tetragonal Ce$_{3}$Cl$_{4}$O$_{4}$Pu (P4mm) was studied in HSE06, where its calculated least direct gap equals 2.59 eV.
Measurements on RbTiO(PO4) (Pna21) find an optical gap of 3.44 eV (along a, polarized transmission). RbTiO(PO4) (Pna21) was studied in r2SCAN+rVV10, where its calculated least direct gap equals 3.56 eV.
triclinic GeNi$_{3}$O$_{5}$ (P$\bar{1}$) was studied in r2SCAN+U, where its calculated least direct gap equals 2.30 eV.
Within HSE06, monoclinic BaCaGeO$_{4}$ (P2$_{1}$/m) is found to have a calculated least direct gap of 5.47 eV and a calculated band gap with spin-orbit coupling of 5.47 eV.
Within HSE06, orthorhombic F$_{6}$KMgMo (Imma) is found to have a calculated least direct gap of 4.02 eV.
Within HSE06, monoclinic O$_{5}$P$_{2}$ (C2/c) is found to have a calculated least direct gap of 7.44 eV.
triclinic C$_{2}$H$_{9}$ClFeN$_{3}$O$_{3}$S (P$\bar{1}$) was studied in HSE06, where its calculated least direct gap equals 2.55 eV and its calculated band gap with spin-orbit coupling equals 2.54 eV.
Within HSE06, monoclinic GeNa$_{2}$Rb$_{2}$S$_{4}$ (C2/c) is found to have a calculated least direct gap of 3.53 eV and a calculated band gap with spin-orbit coupling of 3.53 eV.
double perovskite Ba$_{2}$MgO$_{6}$W (Fm$\bar{3}$m) was studied in HSE06+D3, where its calculated least direct gap equals 4.51 eV.
Measurements on F2Mn (rutile, P42/mnm) find a band gap of 9.0 eV. cubic F$_{2}$Mn (Pa$\bar{3}$) was studied in HSE06, where its calculated least direct gap equals 4.69 eV.
yellow-phase CsI$_{3}$Sn (Pnma) (at the r2SCAN+rVV10 geometry) was studied in G0W0 from HSE06, where its calculated least direct gap equals 3.57 eV.
triclinic C$_{20}$H$_{16}$Cd$_{2}$N$_{10}$O$_{16}$ (P$\bar{1}$) was studied in HSE06, where its calculated least direct gap equals 3.05 eV and its calculated band gap with spin-orbit coupling equals 3.05 eV.
Within r2SCANh, zircon O$_{4}$TbV (remark: 4f levels left out) is found to have a calculated least direct gap of 4.26 eV.
trigonal AgF$_{6}$Ni$_{3}$O$_{2}$ (P$\bar{3}$m1) was studied in HSE06, where its calculated least direct gap equals 0.67 eV.
In experiments on Al5O12Yb3 (Ia-3d), the density is 6.62 g/cm³ (garnet). Within HSE06+D3, YbAG (Al$_{5}$O$_{12}$Yb$_{3}$) is found to have a calculated least direct gap of 5.18 eV, a calculated band gap with spin-orbit coupling of 4.89 eV, a density of 6.80 g/cm³ and an energy above competing phases of -8 meV/atom.
trigonal Cl$_{6}$MgMnTl (P$\bar{3}$) was studied in HSE06, where its calculated least direct gap equals 1.76 eV and its calculated band gap with spin-orbit coupling equals 1.57 eV.
rhombohedral As$_{2}$BaLi$_{4}$ (R$\bar{3}$m) was studied in HSE06+D3, where its calculated least direct gap equals 1.83 eV, its calculated band gap with spin-orbit coupling equals 1.06 eV, its density equals 3.96 g/cm³ and its energy above competing phases equals -6 meV/atom.
Within HSE06, orthorhombic C$_{8}$H$_{16}$B$_{2}$CaN$_{4}$ (Ccce) is found to have a calculated least direct gap of 4.27 eV and a calculated band gap with spin-orbit coupling of 4.27 eV.
Within HSE06, hexagonal Cr$_{3}$InSe$_{3}$ (P6$_{3}$/m) is found to have a calculated least direct gap of 1.35 eV.
Within HSE06, orthorhombic Br$_{2}$FIn (Immm) is found to have a calculated least direct gap of 3.93 eV and a calculated band gap with spin-orbit coupling of 3.62 eV.
Within HSE06, rhombohedral HfK$_{3}$S$_{8}$Tb$_{3}$ (R$\bar{3}$m) (remark: 4f levels left out) is found to have a calculated least direct gap of 2.83 eV, a calculated band gap with spin-orbit coupling of 2.76 eV and a calculated least direct gap with spin-orbit coupling of 2.76 eV.
tetragonal C$_{4}$GeLaN$_{8}$Rb (I$\bar{4}$) was studied in HSE06, where its calculated least direct gap equals 5.31 eV and its calculated band gap with spin-orbit coupling equals 5.05 eV.
When BiO3Y (defective fluorite-type cubic, Fm-3m) is measured, the smallest direct gap is 3.6 eV (film, spectroscopic ellipsometry and optical transmission). orthorhombic BiO$_{3}$Y (Pnma) was studied in GW (G0W0 from r2SCAN), where its calculated least direct gap equals 4.42 eV, its quasiparticle weight at valence top equals 0.77, its quasiparticle weight at conduction bottom equals 0.82, its calculated band gap with spin-orbit coupling equals 4.02 eV and its calculated least direct gap with spin-orbit coupling equals 4.02 eV.
Within HSE06, Er6CoBr10 (P-1) (remark: 4f levels left out) is found to have a calculated least direct gap of 0.71 eV.
Within HSE06, cubic CaCrF$_{6}$ (Fm$\bar{3}$m) is found to have a calculated least direct gap of 3.31 eV.
Within HSE06, tetragonal Ba$_{2}$F$_{6}$Mg (I4/mmm) is found to have a calculated least direct gap of 9.03 eV and a calculated band gap with spin-orbit coupling of 8.97 eV.
tetragonal Be$_{5}$Se$_{2}$Te$_{3}$ (I$\bar{4}$m2) was studied in HSE06, where its calculated least direct gap equals 2.71 eV.
Au2S (Pn-3m) was studied in HSE06, where its calculated least direct gap equals 2.89 eV, its calculated band gap with spin-orbit coupling equals 2.44 eV and its calculated least direct gap with spin-orbit coupling equals 2.44 eV.
Within HSE06, LiVF4 (P2/c) is found to have a calculated least direct gap of 3.61 eV.
When Cl3CsCu2 (Cmcm) is measured, the optical gap is 4.33 eV (film, 90 K, optical absorption). orthorhombic Cl$_{3}$CsCu$_{2}$ (Cmcm) was studied in HSE06, where its calculated least direct gap equals 3.70 eV and its calculated band gap with spin-orbit coupling equals 3.68 eV.
Within HSE06, a substitutionally disordered alloy of Mo$_{x}$Cr$_{1-x}$Si$_{2}$ (x = 0.738) (P6$_{2}$22) is found to have a calculated least direct gap of 1.17 eV and a calculated gap bowing of -0.11 eV.
TaS2BrCl (P-1) was studied in HSE06, where its calculated least direct gap equals 2.40 eV, its calculated band gap with spin-orbit coupling equals 2.36 eV and its calculated least direct gap with spin-orbit coupling equals 2.38 eV.